First-principles data

r²SCAN + spin-orbit coupling run on monoclinic hafnium(IV) sulfide (HfS2) in P21/m, electrons as charge carriers finished: Seebeck coefficient (1e+18 cm⁻³ doping, 600 K) = -538 μV/K, Seebeck coefficient (1e+19 cm⁻³ doping, 600 K) = -343 μV/K, Seebeck coefficient (1e+20 cm⁻³ doping, 600 K) = -171 μV/K, Seebeck coefficient (1e+21 cm⁻³ doping, 600 K) = -95 μV/K
r²SCAN+rVV10 run on In(101)/Ta-terminated TaB2(0001) interface finished: interfacial cleavage energy = 3.21 J m⁻², work of adhesion (capped at twice the metal surface energy) = 1.03 J m⁻², Young–Dupré contact angle = 0 degrees, interface distance d_int = 2.40 angstrom
r²SCAN+rVV10 run on monoclinic CsKSiSe2S in C2/m finished: VB1–VB2 splitting = 0.00 eV
r²SCAN+rVV10 shifted to the HSE06 gap run on orthorhombic Au4Br3Cl in Cmm2 finished: calculated absorption onset relative to the band gap = 0.48 eV, direct optical absorption onset E_onset at 10 μm⁻¹ = 3.53 eV, direct optical absorption coefficient α at λ = 589 nm = 0.00 per μm, photovoltaic efficiency limit of a 0.5 μm film from direct optical transitions = 5.2 %
r²SCAN run on CaCoSn3 in I4mm finished: nearest-neighbour Co–Sn distance = 2.40 angstrom, nearest-neighbour Ca–Sn distance = 3.33 angstrom
r²SCAN run on trigonal MgZnS2 in P3m1 (remark: signs depend on the cell's orientation) finished: electronic contribution to the Pockels coefficient r22 = 0.90 pm/V, electronic contribution to the Pockels coefficient r13 = -0.37 pm/V, electronic contribution to the Pockels coefficient r51 = -0.37 pm/V, electronic contribution to the Pockels coefficient r33 = 0.45 pm/V
r²SCAN run on tetragonal LuNiOsSi2 in I-4m2 finished: average volume per atom = 15.2 Å³/atom
r²SCAN run on trigonal CaPdIrO6 in P-31c, T/K = 300 finished: median vg (heat carriers, lowest-κ direction) = 1.5 km/s, median τph (heat carriers, lowest-κ direction) = 16 ps
r²SCAN+rVV10 run on perovskite Ti3AlC(111) grown on fcc Au(111) finished: work of separation (WoS) = 4.15 J m⁻², shortest nearest-neighbour distance across the interface = 2.71 angstrom, ΔΦ (film relative to the substrate) = -0.697 eV
r²SCAN run on amorphous Zn0.4Ga0.36Al0.24O1.3 (remark: a learned potential made the glass) finished: static k value = 10.918
r²SCAN run on cubic Tl2AgAlF6 in Fm-3m finished: electron effective mass mn* (density of states) = 1.3 m0, effective DOS Nc (T = 300 K) = 3.6e+19 cm⁻³, splitting between the lowest and second-lowest conduction bands = 1.30 eV, effective mass of a hole (m*h) = 11 m0, density of states effective mass of holes = 26 m0, effective density of states for holes at room temperature = 3.4e+21 cm⁻³
GGA-PBEsol run on tetragonal Ti4AlN4 in I4/m finished: ΔHf = -1.57 eV/atom
BLYP run on cubic BaFeO3 in Pm-3m finished: lowest Γ-point phonon frequency excluding acoustic modes (imaginary reported as negative) = -49.35 cm^-1
r²SCAN run on marcasite-type ruthenium ditelluride, point defect V_Ru[0], Ru-rich conditions finished: formation energy of the unrelaxed defect = 2.11 eV
r²SCAN run on monoclinic La3AuO6 in P2/m finished: average volume per atom = 15.5 Å³/atom
r²SCAN+U run on monoclinic Tl2WF7 in Cc finished: Curie transition temperature = 0.58 K, molecular-field ordering temperature = 0.77 K, θCW = 0.77 K, magnon bandwidth = 0.60 meV, spin wave stiffness parameter Dsw = 2.3 meV Å², exchange stiffness constant Aex = 0.01 pJ/m
r²SCANh run on skutterudite rhodium triantimonide finished: calculated band gap Eg = 0.28 eV
GGA-PBEsol run on monoclinic In2Sc3GaN6 in Pm finished: ΔHf = -0.98 eV/atom
r²SCANh run on B-type yttrium sesquioxide finished: calculated band gap Eg = 5.45 eV; vs expt.: Y2O3 (cubic bixbyite, Ia-3): optical gap 5.71 eV (powder, diffuse reflectance)
r²SCAN+rVV10 run on orthorhombic Cr2Se2IBr in Pmm2 finished: saturation magnetic polarisation Js = 0.46 T
r²SCAN+rVV10 run on triclinic C18H15BrO3 in P-1 finished: main component Vzz of the EFG tensor at Br = 81.2 ×10²¹ V/m², η of the EFG at Br = 0.03, unsigned quadrupole coupling constant (QCC) of Br = 606 MHz, highest pure quadrupole resonance frequency of bromine = 303 MHz
r²SCAN run on tetragonal Sn4S5 in I4/m finished: calculated density = 4.79 g/cc, decomposition energy (negative if stable) = 108 meV per atom, atomisation energy per atom = 3.47 eV/atom, N(EF) = 0.38 per eV per atom
r²SCAN with HSE06 band edges run on triclinic calcium metagermanate (CaGeO3) in P-1, point defect V_O, 2i site at (0.36, 0.88, 0.62) (remark: further charges may be stable) finished: transition level ε(+2/0) measured from the VBM = 2.19 eV, transition level ε(+2/0) measured down from the CBM = 3.04 eV
r²SCAN run on trigonal BaCa2Br6 in P-31m finished: calculated Eg (direct) = 5.449 eV
r²SCAN+rVV10 run on SrMo2O5(SeO3)2 in P-1 finished: strontium phonon band centre = 132 cm^-1, molybdenum phonon band centre = 275 cm^-1, selenium phonon band centre = 260 cm^-1, oxygen phonon band centre = 444 cm^-1
r²SCAN run on 4H-carborundum, (F_i–F_i) defect complex (remark: the host may rearrange around F_i–F_i(+2)) finished: metastable transition level ε(+2/+1) measured from the VBM = 0.99 eV
r²SCAN+rVV10 run on monoclinic TaBr4F6 in P21/c finished: main component Vzz of the EFG tensor at Ta = -12.8 ×10²¹ V/m², η of the EFG at Ta = 0.50, unsigned quadrupole coupling constant (QCC) of Ta = 979 MHz, highest pure quadrupole resonance frequency of tantalum = 204 MHz
r²SCAN run on rhombohedral Y3RuZn8 in R3m finished: occupation n_4d per Y atom = 2.7, barycentre of the filled part of the Y 4d band referenced to the Fermi energy = -1.99 eV, occupation n_4d per Ru atom = 7.7, barycentre of the filled part of the Ru 4d band referenced to the Fermi energy = -1.48 eV, occupation n_3d per Zn atom = 9.9, barycentre of the filled part of the Zn 3d band referenced to the Fermi energy = -7.44 eV
r²SCAN run on monoclinic Co4Ni8Rh in C2/m finished: unscreened plasma frequency = 5.16 eV, rms Fermi velocity ⟨v_F²⟩^(1/2) = 3.63 ×10⁵ m/s, product of resistivity and mean free path = 9.92 ×10⁻¹⁶ Ω m², smallest intraband plasma frequency = 4.94 eV, ωp,max = 5.46 eV, resistivity scaling figure of merit ρλ for the best axis = 8.95 ×10⁻¹⁶ Ω m²
r²SCAN run on orthorhombic Sc3InO in Cmcm finished: occupation n_3d per Sc atom = 1.7, barycentre of the filled part of the Sc 3d band referenced to the Fermi energy = -1.70 eV, occupation n_5s per In atom = 1.3, barycentre of the filled part of the In 5s band referenced to the Fermi energy = -5.68 eV, occupation n_5p per In atom = 2.8, barycentre of the filled part of the In 5p band referenced to the Fermi energy = -1.63 eV
r²SCAN run on orthorhombic ScHfGaGe3 in Amm2 finished: absorption cross section per unit volume of a small sphere in water from 400 to 700 nm = 12 μm²/μm³, absorption cross section per unit volume of a small sphere in water from 700 to 1350 nm = 5.3 μm²/μm³
r²SCAN run on monoclinic Mg8Rh2Au in C2/m finished: bulk modulus B = 66 GPa